| Crystal | Symmetry | System | Method | Remark | Result | lab value |
|---|---|---|---|---|---|---|
| gallium niobate | C2/m | - | r2SCAN + spin-orbit coupling | - | r2SCAN band gap with spin-orbit coupling 4.05 eV | - |
| AlB2-type tantalum diboride(10-11) surface | P6/mmm | 8.3 Å thick film | r2SCAN+SOC | - | surface energy γ 1.55 J m⁻² | - |
| ZrTi2Au | Ama2 | - | r2SCAN | - | net magnetic moment μ 0.00 Bohr magnetons per atom | - |
| antimony telluride | P-3m1 | sheet, 3L | SCAN+rVV10 | - | cleavage energy Ecl 0.28 J m⁻² | - |
| CoPt4Ni | P4/mmm | - | r2SCAN | - | lowest ω_opt(Γ) (< 0 if imaginary) 60.91 1/cm | - |
| Co3CrS4 | P-43m | - | r2SCAN | - | bulk modulus of elasticity 45.5 GPa | - |
| La3Al5O12 garnet | - | - | r2SCAN | - | conduction-band Fröhlich electron–phonon coupling constant 3.12; e⁻ polaron binding energy 232 meV; polaronic electron mass 2.3 mₑ; hole Fröhlich coupling constant 4.15; polaronic binding energy of a hole 314 meV; polaron-renormalised hole mass 5.7 mₑ | - |
| KSb0.75Ta0.25O3–LaSc0.75Al0.25O3 heterointerface (substrate: LaSc0.75Al0.25O3(001)) | - | - | a dielectric-dependent hybrid + spin-orbit coupling | - | valence band lineup (KSb0.75Ta0.25O3 measured from LaSc0.75Al0.25O3) -0.686 eV; calculated band gap of KSb0.75Ta0.25O3 3.005 eV; calculated band gap of LaSc0.75Al0.25O3 6.285 eV | - |
| CaPdAu11 | C2/m | - | r2SCAN | - | DOS at EF with SOC 0.28 per eV per atom | - |
| La2Ir3ZnGe4 | P-4m2 | - | r2SCAN | - | 3d-projected electron count per Zn site in the occupied bands 9.9; occupied Zn 3d band centre relative to EF -7.69 eV; 4s-projected electron count per Ge site in the occupied bands 1.4; occupied Ge 4s band centre relative to EF -9.18 eV; 4p-projected electron count per Ge site in the occupied bands 2.9; occupied Ge 4p band centre relative to EF -3.60 eV | - |
| Ac2AgIn3 | Cm | - | r2SCAN | - | 5s-projected electron count per In site in the occupied bands 1.1; occupied In 5s band centre relative to EF -5.89 eV; 5p-projected electron count per In site in the occupied bands 2.2; occupied In 5p band centre relative to EF -2.48 eV | - |
| ZrPdSb | Pnma | (001) surface, 15.8 Å film | mBEEF | - | calculated energy band gap 0.00 eV | - |
| In4Sn3O12 | P1 | Sb on Sn's site, site 1a at 0.4 0.69 0.86 | HSE06 | further charges may be stable | transition level ε(0/+) measured from the VBM 2.75 eV; transition level ε(0/+) measured down from the CBM 0.00 eV | - |
| BaIn2Te2S2 | Cccm | for T = 600 K | r2SCAN+rVV10 | - | phonon thermal conductivity in the a direction inside one 100 nm grain 0.90 W/(m·K); b-axis lattice thermal conductivity of a single 100 nm grain 0.50 W/(m·K); phonon thermal conductivity in the c direction inside one 100 nm grain 0.43 W/(m·K) | - |
| NaLiInBi(100) surface | P4/nmm | - | r2SCAN | perhaps lowered by a distortion | surface energy γ 0.35 J m⁻² | - |
| RbYS4 | P4/nbm | - | r2SCAN | - | density-of-states mass of conduction electrons 2.6 mₑ; conduction-band effective DOS at 300 K 1.1e+20 per cm³; energy separation to the next conduction band 0.32 eV; hole effective mass mp* 0.51 mₑ; hole density-of-states effective mass 1.2 mₑ; effective density of states in the valence band at 300 K 3.4e+19 per cm³ | - |
| monoclinic silver antimony sulfide | C2/c | - | r2SCAN+rVV10 | - | ρ 5.25 g/cm3; energy relative to competing phases -4 meV per atom; cohesive energy per atom 3.29 eV/atom | density 5.26 g/cm³ (miargyrite) |
| Nb2Ru3Ga | Cmmm | - | r2SCAN | - | σ_abs/V for a small spherical nanoparticle in water at λ = 400–700 nm 6.6 μm²/μm³; σ_abs/V for a small spherical nanoparticle in water at λ = 700–1350 nm 3.4 μm²/μm³ | - |
| TaMo3 | Immm | - | r2SCAN | - | shortest Mo–Mo bond length 2.73 Å; Ta–Mo nearest-neighbor distance 2.76 Å | - |
| CCl3F3Si | C2/m | ε_[100] = +0.8%, uniaxial | HSE06+D3 | - | a 11.96 Å; b-axis lattice constant 9.356 Å; lattice constant c 6.319 Å; ρ 1.913 g/cm3; mean nearest-neighbor separation 1.669 Å; minimum first-shell coordination distance d_min of Cl 2.008 Å | CCl3F3Si (C2/m): a = 11.644, b = 9.383, c = 6.227 Å (single crystal, single-crystal X-ray diffraction, on the paper's own axes) |
| Ca2Sc2Sb2O | I4/mmm | 121Sb Mössbauer spectrum | r2SCAN | - | Sb isomer shift δ (vs. InSb) 1.91 mm/s; nuclear quadrupole coupling constant of antimony -1.38 mm/s; EFG Vzz (Sb) 3.16 ×10²¹ V/m²; Sb quadrupolar asymmetry parameter ηQ 0.14 | - |
| Sr2GeTe2S2 | P21/m | - | HSE06 + spin-orbit coupling | - | intrinsic Seebeck coefficient along the direction of highest electrical conductivity at 600 K -699 uV/K; intrinsic Seebeck coefficient along the direction of highest electrical conductivity at 900 K -536 uV/K; zero-doping Seebeck coefficient at 600 K in the second most conductive principal direction 499 uV/K; zero-doping Seebeck coefficient at 900 K in the second most conductive principal direction 335 uV/K; Seebeck coefficient α without doping (third most conductive axis, T = 600 K) 196 uV/K; Seebeck coefficient α without doping (third most conductive axis, T = 900 K) 127 uV/K | - |
| Fe6GaSi | R-3m | - | LDA | doubtful: it includes the strain energy of another functional's geometry | formation energy from the elements -0.20 eV/atom | - |
| Cs3AuGe4(100) surface | Pmmn | 17.8 Å thick film | HISS | - | calculated energy band gap 0.84 eV | - |